DFT results

| Formula | Space group | System | Functional | Remark | Result | lab value |
|---|---|---|---|---|---|---|
| Ca₂ZnPN | P2₁/m | T = 300 K | r²SCAN | - | frequency below which heat is carried (50%) 63 cm-1; frequency below which heat is carried (90%) 167 cm-1 | - |
| Ba₃P₂Se₈ | P3̄m1 | - | r²SCAN+rVV10 shifted to the HSE06 gap | - | refractive index at long wavelengths 2.45; electronic permittivity 6.01; refractive index at 589 nm 2.68; birefringence at long wavelengths 0.015; birefringence at 589 nm 0.060; onset of direct absorption at 1 per μm 2.22 eV | - |
| La₆Cu₂Zn | Immm | - | r²SCAN | - | electrons per atom (filled shells, Zn 3d) 9.9; band centre from the Fermi level (filled shells, Zn 3d) -7.05 eV | - |
| Nd4ZnTe3 | Pm-3m | - | r²SCAN+rVV10 | - | volume 30.9 Å³ per atom | - |
| K2CdCl4 | Pbam | - | HSE06 | - | calculated least direct gap 5.20 eV; calculated band gap with spin-orbit coupling 5.06 eV | - |
| K3Pm2TbTe6 | C2/m | - | r²SCAN+rVV10 | - | electron density of states mass 1.3 m_e; effective density of conduction states at 300 K 3.8e+19 per cm³; distance to the next conduction band 0.23 eV; hole mass 0.53 m_e; hole density of states mass 1.0 m_e; effective density of valence states at 300 K 2.5e+19 per cm³ | - |
| In₂AlN₃ | P3m1 | -2% isotropic strain within the (0001) plane | PET-MAD-S 1.6 (machine-learned potential) | - | mean lattice thermal conductivity at 300 K 64.75 W/(m K); lattice thermal conductivity across the c axis at 300 K 73.34 W/(m K); lattice thermal conductivity along the c axis at 300 K 47.59 W/(m K); mean lattice thermal conductivity at 300 K with a single isotope of each element 65.23 W/(m K) | - |
| ZnWO₄ | P2/c | Cr on the Zn site | r²SCAN with HSE06 band edges | further charges may be stable | unpaired electrons (charge +4) 0.00; unpaired electrons (charge +3) 1; unpaired electrons (charge +2) 2; unpaired electrons (charge +1) 3; unpaired electrons (charge 0) 4 | - |
| LiAuC2 | P-6m2 | - | r²SCAN | - | formation energy 0.18 eV per atom | - |
| C₆H₁₄N₄O₄Te₂ | P1̄ | under 0.5 GPa pressure | HSE06+D3(BJ) | - | calculated band gap 2.58 eV | - |
| Pd₃Au₃Al | Cmmm | - | r²SCAN | - | unscreened plasma energy of free electrons 5.33 eV; least unscreened plasma energy over polarisations 5.15 eV; plasmonic quality −ε1/ε2 at 633 nm 0.39; sunlight absorbed by an opaque piece 36 %; daylight through a 10 nm film 30 %; width of hyperbolic range 0.00 eV | - |
| KCeSiS₄ | P2₁ | T = 300 K | r²SCAN+rVV10 | - | cubic forces at classical thermal displacements percent of harmonic 18; four phonon percent of heat carrying phonons scattering 9; tunnelling percent of conductivity 14 | - |
| B2 SrO | - | - | r²SCAN | - | bulk over shear modulus 2.97; longitudinal sound speed 5.06 km/s; transverse sound speed 2.44 km/s; mean sound speed 2.74 km/s; Debye temperature 331 K; minimum lattice thermal conductivity 0.91 W/(m K) | SrO (phase not stated): longitudinal speed of sound = 5.899 km/s (80 K, Hill average of single-crystal elastic constants), transverse speed of sound = 3.548 km/s (160 K, Hill average of single-crystal elastic constants); SrO (rock salt, Fm-3m): Debye temperature = 438.1 K (298 K, from elastic constants, Hill average of single-crystal elastic constants, ultrasonic pulse) |
| CrS | P21/c | - | HSE06 | - | volume 17.4 Å³ per atom | CrS (P63/mmc): volume = 14.81 Å³/atom (diffraction) |
| Sb₄Te₃ | R3̄m | p-type conduction | HSE06 + spin-orbit coupling | - | Seebeck coefficient at 600 K (doping 1e+18 per cm³) 58 μV/K; Seebeck coefficient at 600 K (doping 1e+19 per cm³) 110 μV/K; Seebeck coefficient at 600 K (doping 1e+20 per cm³) 114 μV/K; Seebeck coefficient at 600 K (doping 1e+21 per cm³) 21 μV/K | - |
| AsSI | P2₁/m | - | HSE06+D3 | - | mean distance from the I site to its 3 nearest neighbours 3.075 Å | - |
| ZrNb3Al2C2 | P3m1 | - | r²SCAN | - | bulk modulus 171 GPa | - |
| Ga₂SeS | P3m1 | [11̄00] axis strained uniaxially by +0.5% | r²SCAN+D4 | - | calculated band gap 1.73 eV | - |
| Ba11Nb6S28 | P1 | - | r²SCAN+rVV10 shifted to the HSE06 gap | - | calculated onset above band gap 0.38 eV; onset of direct absorption at 10 per μm 2.22 eV; direct absorption at 589 nm 7.2 per μm; efficiency of an ideal solar cell 0.5 μm thick by direct absorption 24.1 % | - |
| C₁₂H₁₈BBrN₃P | P1̄ | - | r²SCAN+rVV10 | - | hole mass (at 4° from a) 19 m_e | - |
| LuZnFeO₄ | P2/m | - | HSE06 | - | formation energy -2.37 eV per atom | - |
| Sb16Se21S3 | P-1 | gap: HSE06, wavelength: 589, thickness: 500 | r²SCAN+rVV10 with independent particles and HSE06's gap, at long wavelengths | - | long-wave refractive index by independent particles 3.79; long-wave birefringence by independent particles 0.632 | - |
| Rb5NaSOTe | P4mm | - | TM | - | volume 41.4 Å³ per atom | - |
| SrCaAuP | F4̄3m | - | HSE06 | - | calculated band gap 0.79 eV | - |
| Nb₁₂MoO₃₃ | P1 | - | r²SCAN | signs depend on the cell's orientation | piezoelectric stress coefficient (e11) -0.04 C/m²; piezoelectric stress coefficient (e12) 0.08 C/m²; piezoelectric stress coefficient (e13) -0.08 C/m²; piezoelectric stress coefficient (e14) -0.13 C/m²; piezoelectric stress coefficient (e15) 0.00 C/m²; piezoelectric stress coefficient (e16) 0.00 C/m² | - |
| Ba2CoN2 | C2/m | - | GGA-PBEsol | - | longitudinal speed of sound in a polycrystal 3.364 km/s; transverse speed of sound in a polycrystal 1.787 km/s; elastic Debye temperature 221.2 K | - |
| TmP5 | P21/m | at 300 K | r²SCAN | - | median free path (heat carriers) 90 nm; median speed (heat carriers) 2.9 km/s; median lifetime (heat carriers) 25 ps | - |
| TiFeH | Pmma | - | GGA-PBEsol | - | density of states within about 0.4 eV of the Fermi level 0.623 states/eV per atom; shear modulus (Hill average) 86.11 GPa; Young's modulus (Hill average) 226.2 GPa; Poisson's ratio (Hill average) 0.314; longitudinal speed of sound in a polycrystal 7.046 km/s; transverse speed of sound in a polycrystal 3.672 km/s | - |
| Rb₂MgCdF₆ | Fm3̄m | Zn on the Cd site, substituted fraction x = 1/4 | r²SCAN+D4 | - | substitution energy -0.28 eV | - |
| CoPSe | P2₁/c | - | r²SCAN+rVV10 | - | calculated band gap 0.28 eV | - |
| Cu2HgSnSe3S | Cm | F on S's site, in the growth that favours it most | r²SCAN with HSE06 band edges | further charges may be stable | formation energy with Fermi level in mid gap 0.87 eV | - |
| Na₄Ge₂S₅ | P1̄ | - | r²SCAN + spin-orbit coupling | - | r2SCAN gap with the coupling 2.76 eV | - |